Sr2ZrPbO6 [I4/m, No. 87] by MACE-MPA-0 (machine-learned potential) -> ΔE_f -2.63 eV per atom
BaCaRh2H6 [Fm-3m] by DFT (PBEsol) -> ΔE_f -0.56 eV per atom
SrP2O4F4 [C2/c, No. 15] by DFT (r2SCAN) -> ΔE_f -2.89 eV per atom
KBi3O6 [R3] by r²SCANh -> ΔE_f -1.23 eV per atom
Gd3NCl6 [P-1, No. 2] by r²SCAN+rVV10 -> ΔE_f -2.54 eV per atom
K2Y2As2O [I4/mmm, No. 139] by DFT (r2SCAN) -> ΔE_f -1.75 eV per atom
NaLaFe4P4 [P4/mmm, No. 123] by r²SCAN+rVV10 -> ΔE_f -0.67 eV per atom
TiBeSi2 [I4/mmm, No. 139] by DFT (r2SCAN) -> ΔE_f -0.30 eV per atom
Li12CrMoN8 [P-4m2, No. 115] by PET-OMat-S (machine-learned potential) -> ΔE_f -0.78 eV per atom
TlAu3Se2 [R-3m, No. 166] by r²SCAN+rVV10 -> ΔE_f -0.11 eV per atom
AuI [P42/ncm, No. 138] by r²SCAN+D4 -> ΔE_f -0.05 eV per atom [expt.: formation enthalpy = 0.2 kcal/mol (298 K)]
BaTl4Pb4 [I4/mmm, No. 139] by r²SCAN+rVV10 -> ΔE_f -0.17 eV per atom
ordered Si0.5Ge0.5 [Pmma, No. 51] by DFT (r2SCAN) -> ΔE_f 0.01 eV per atom
NbGa3 [I4/mmm] by PET-OMat-S (machine-learned potential) -> ΔE_f -0.29 eV per atom
Cs2Te [Pnma] by DFT (r2SCAN) -> ΔE_f -1.24 eV per atom [expt.: formation enthalpy = -1.2486 eV/atom (solution calorimetry)]
KAsS2 [Cc, No. 9] by DFT (r2SCAN) -> ΔE_f -0.75 eV per atom
LuMg2TaN4 [C2, No. 5] by DFT (r2SCAN) -> ΔE_f -1.45 eV per atom
Co2TiSi [Fm-3m], no spin by DFT (r2SCAN) -> ΔE_f -0.52 eV per atom [expt.: Co2TiSi (Fm-3m): formation enthalpy = -245 kJ/mol, or -0.636 eV per atom (at 298 K, by direct synthesis calorimetry)]
WSCl4 [P-1] by r²SCAN+rVV10 -> ΔE_f -1.02 eV per atom
CaRhAl4Si2 [P4/mmm, No. 123] by DFT (r2SCAN) -> ΔE_f -0.57 eV per atom
CsSbB2O6 [Pna21, No. 33] by DFT (r2SCAN) -> ΔE_f -2.19 eV per atom
rock salt LuS by DFT (PBE) -> ΔE_f -1.82 eV per atom [expt.: formation enthalpy = -416.6 kJ/mol (powder, 298 K, Knudsen effusion mass spectrometry with Gibbs-Duhem integration)]
TlI-type SnS by rev-vdW-DF2 -> ΔE_f -0.53 eV per atom [expt.: SnS (Pnma): formation enthalpy = -100 kJ/mol, or -0.5182 eV/atom (298 K)]
AgHgVO4 [Imma, No. 74] by r²SCAN+U -> ΔE_f -1.35 eV per atom
LiNbSi2P4 [P63/mmc, No. 194] by r²SCAN+rVV10 -> ΔE_f -0.47 eV per atom
alpha-TiO by DFT (r2SCAN) -> ΔE_f -2.75 eV per atom [expt.: formation enthalpy = -2.812 eV/atom (298 K, Kubaschewski thermochemical tables)]
NH4Cl [P-43m, No. 215] by DFT (PBE) -> ΔE_f -0.61 eV per atom [expt.: NH4Cl (solid, Pm-3m): formation enthalpy = -314 kJ/mol, or -0.542 eV/atom (298 K)]
GeS4 [I41/amd, No. 141] by r²SCAN+rVV10 -> ΔE_f -0.06 eV per atom
WCoBe2 [P4mm, No. 99] by DFT (r2SCAN) -> ΔE_f -0.04 eV per atom
HoSF [P4/nmm, No. 129] by DFT (r2SCAN) -> ΔE_f -3.36 eV per atom
rock-salt ScN [Fm-3m] by DFT (r2SCAN) -> ΔE_f -2.20 eV per atom [expt.: formation enthalpy = -75 kcal/mol, or -1.63 eV/atom (298 K)]
yavapaiite-type BaGe(PO4)2 by DFT (PBE) -> ΔE_f -2.32 eV per atom